Q: What does r2SCAN+U give for LiGe2VO6 (P21/c)?
A: The maximum on-site magnetic moment is 1.50 μB, the magnetisation μ0M is 0.00 T and the energy of the lowest non-ferromagnetic order relative to the ferromagnetic state is -9 meV per magnetic atom.
As measured, LiGe2VO6 (P21/c) has an ordered moment of 1.14 μB (for V, roughly, by neutron diffraction).